First-principles data

At the HSE06 with spin-orbit coupling level, PdGeS (space group R3) shows a HSE06 direct–fundamental gap difference including SOC of 0.48 eV and a SOC-induced band gap narrowing (HSE06) of 0.02 eV.
At the r2SCAN meta-GGA level, Na4BaSb2 (space group R-3m) shows a crystal density of 3.55 g/cm3, an energy above the lowest-energy combination of other phases of 13 meV atom⁻¹ and an atomization energy per atom of 2.41 eV per atom.
According to HSE06 hybrid DFT, alpha-stannous sulfide has a calculated energy band gap of 1.37 eV. As measured, SnS (Pnma) has a band gap of 1.16 eV (orthorhombic (GeS-type, Pnma), single crystal, 20 K, x-polarised optical absorption).
According to PBE+D3(BJ), a 2D form of orthorhombic TaWS4 (space group Pmma, No. 51) (4-layer stack) has a workfunction of 5.86 eV.
At the DFT-LDA level, tetragonal ordered Mg0.5Zn0.5O (space group P4/mmm, No. 123) (+1.6% (110) biaxial strain) shows an atomic volume of 9.6 Å3/atom.
At the r²SCAN+D4 level, triclinic NH4PCl4 (space group P-1, No. 2) shows a crystal density of 1.72 g/cm3 and an energy above the lowest-energy combination of other phases of 35 meV atom⁻¹.
According to r2SCAN meta-GGA, tetragonal Li4Sr3Mg13P4 (space group P4/nmm, No. 129) has a solar absorptance of a flat surface of 26 %, a plasmonic FOM (−Re ε/Im ε) at 532 nm of 1.42, a reflectance (532 nm) of 69 %, a daylight transmittance at a film thickness of 10 nm of 52 %, a reflectance contrast between polarisations at 532 nm of 2 points and a median-to-maximum ratio of the plasma frequencies along the three principal axes of 1.
According to HSE06 hybrid DFT, Cs3TaS4 (space group Cmc21) has a calculated direct band gap of 3.81 eV.
At the r²SCAN+rVV10 level, rhombohedral PbSnTeSe (space group R3m, No. 160) shows a crystal density of 7.29 g/cm3, an energy above the lowest-energy combination of other phases of 26 meV atom⁻¹ and an atomization energy per atom of 3.40 eV per atom.
At the HSE06 hybrid DFT level, tetragonal Th2N2Te (space group I4/mmm, No. 139) shows a calculated energy band gap of 2.37 eV.
According to HSE06@PBE, w-BN (space group P63mc) (at 4 GPa) has a calculated direct band gap of 10.04 eV. Experimentally, BN (hexagonal (layered), P63/mmc) has a smallest direct gap of 6.42 eV (film, 300 K, photocurrent excitation spectroscopy).
At the DFT (PBEsol) level, cubic LaZn (space group Pm-3m, No. 221) (-1.5% (110) biaxial strain) shows a crystal density of 6.895 g/cm3, a mean distance to the closest neighbouring atom of 3.147 Å, a distance from zinc to the closest atom in its first coordination shell of 3.147 Å, a longest Zn bond length in the first coordination shell of 3.200 Å and an ε⊥ (normal to the (110) plane) of 0.970 %.
According to r²SCAN+U, scaled to measurement, tetragonal CdP2O6 (cadmium metaphosphate) (space group I-4, No. 82) has a Mn²⁺ luminescence energy from r2SCAN+U of 2.54 eV.
According to HSE06 hybrid DFT, PbBi2Se4 (space group R-3m) has a calculated direct band gap of 0.90 eV. In experiments on it, the band gap is 0.32 eV.
According to MACE-MPA-0 (machine-learned potential), rhombohedral CaCSe3 (space group R-3c, No. 167) (remark: doubtful: it relaxed to a cell whose proportions differ from the given one's by over 8%) has a frequency of the lowest Γ-point optical mode (negative values denote imaginary frequencies) of -60.95 cm^-1.
At the DFT (PBEsol) level, rock-salt lanthanum monoselenide shows a density of states within about 0.2 eV of the Fermi energy of 0.599 states/eV per atom, an average vF of 6.818 10⁵ m/s, a direction-averaged Drude plasma frequency of 5.494 eV and a ρ0λ averaged over transport directions of 11.75 10⁻¹⁶ Ω m².